Q: What does r2SCAN, quasi-harmonic to first order, at constant pressure, with the electrons' part, if any give for MgTcP (P4/nmm, tetragonal)?
A: The heat capacity at constant pressure at 300 K (r2SCAN) is 68.4 J/(mol K).

Q: What does PBEsol, harmonic, at constant volume give for KAgBi2S4 (Cmc21, orthorhombic)?
A: The harmonic lattice specific heat at 298 K computed with the PBEsol functional is 190.4 J/(mol K).

Q: What does PBEsol give for fluorite cadmium fluoride (CdF2)?
A: The average linear CTE at 300 K is 17.48 ppm/K, the isobaric heat capacity Cp at T = 300 K is 69.36 J/(mol K) and the S(298.15 K) is 82.71 J/(mol K).
Experiment gives CdF2 (Fm-3m) a linear thermal expansion coefficient of 21.3 10⁻⁶/K (295 K, X-ray diffraction), a heat capacity of 66.99 J/(mol K) (fluorite, 295 K) and a standard entropy of 77.4 J/(mol K) (single crystal, 298 K).

Task: estimate the harmonic phonons (r2SCAN+U, with PBE+U's Born charges) result for CoAs2O6 (P-31m).
Answer: r2SCAN+U vibrational entropy S_vib at 298 K 129.6 J/(mol K), wavenumber of the softest cell-doubling mode from r²SCAN+U (negative when imaginary) 89 cm⁻¹, ω_upper/ω_lower of the lowest-lying phonon gap (r2SCAN+U, 1 if none) 1, highest Γ-point phonon frequency without LO-TO splitting (r2SCAN+U) 742 cm⁻¹, lowest phonon frequency ω_min in r2SCAN+U (negative if imaginary, otherwise set to 0) 0 cm⁻¹ and lowest ω_opt(Γ) (r2SCAN+U, < 0 if imaginary) 178 cm⁻¹

Q: What does a learned potential, quasi-harmonic to first order, at constant pressure, on a structure that the potential relaxed and DFT didn't give for Ho2TlGe2 (P4/mbm, tetragonal)?
A: The molar heat capacity Cp at 300 K using a machine-learning force field is 124.5 J/(mol K).

Task: estimate the PBEsol, harmonic, at constant volume result for CaSmCuCoO6 (R3, rhombohedral).
Answer: harmonic lattice specific heat at 298 K computed with the PBEsol functional 204 J/(mol K)

Task: estimate the PET-OMAD-S (machine-learned potential) result for OsAl (Pm-3m, cubic).
Answer: average linear CTE at 300 K 7.355 ppm/K, mode-averaged Grüneisen parameter at T = 300 K 1.901, isobaric heat capacity Cp at T = 300 K 44.90 J/(mol K) and S(298.15 K) 55.00 J/(mol K)

Task: estimate the PBEsol result for Mg8Pb3Si (Pm-3m, cubic).
Answer: average linear CTE at 300 K 17.54 ppm/K, mode-averaged Grüneisen parameter at T = 300 K 1.477, isobaric heat capacity Cp at T = 300 K 288.5 J/(mol K) and S(298.15 K) 421.7 J/(mol K)

Task: estimate the PET-OMAD-S (machine-learned potential) result for Ti3InN (Pm-3m, cubic).
Answer: lowest optical-branch frequency at the BZ center (negative for an imaginary mode) 172.4 cm⁻¹, average linear CTE at 300 K 9.100 ppm/K, mode-averaged Grüneisen parameter at T = 300 K 1.605, isobaric heat capacity Cp at T = 300 K 108.95 J/(mol K) and S(298.15 K) 131.20 J/(mol K)

Task: estimate the PBEsol result for rock-salt strontium sulfide (SrS) (Fm-3m, cubic).
Answer: average linear CTE at 300 K 13.33 ppm/K, mode-averaged Grüneisen parameter at T = 300 K 1.451, isobaric heat capacity Cp at T = 300 K 48.10 J/(mol K) and S(298.15 K) 67.90 J/(mol K)
Experimentally, it has a linear thermal expansion coefficient of 14 10⁻⁶/K (rock salt, 298 K), a heat capacity of 48.7 J/(mol K) (298.15 K, evaluated compilation) and a standard entropy of 68.2 J/(mol K) (298.15 K, evaluated compilation).

Q: What does a learned potential, harmonic, on a structure that the potential relaxed and DFT didn't give for CaCu4Sn2 (I4/mcm, tetragonal) (element: Ca)?
A: The upper-to-lower edge frequency ratio of the lowest phonon band gap (machine-learning potential, 1 if no gap) is 1, the MLIP zero-point energy E_ZPE is 25.4 meV/atom, the S_vib (298 K, MLIP) is 266.0 J/(mol K), the centroid of the Ca partial VDOS from a machine-learned force field (MLFF) is 143 cm⁻¹ and the MLIP-predicted per-axis RMS thermal displacement of Ca atoms at 298 K is 0.114 angstrom.

Task: estimate the PET-OMAD-S (machine-learned potential) result for SrMg2As2 (P-3m1, trigonal).
Answer: lowest optical-branch frequency at the BZ center (negative for an imaginary mode) 108.3 cm⁻¹, average linear CTE at 300 K 15.43 ppm/K, CTE perpendicular to c at 300 K 11.61 ppm/K, c-axis coefficient of thermal expansion (CTE) at 300 K 23.06 ppm/K, mode-averaged Grüneisen parameter at T = 300 K 1.389 and isobaric heat capacity Cp at T = 300 K 119.35 J/(mol K)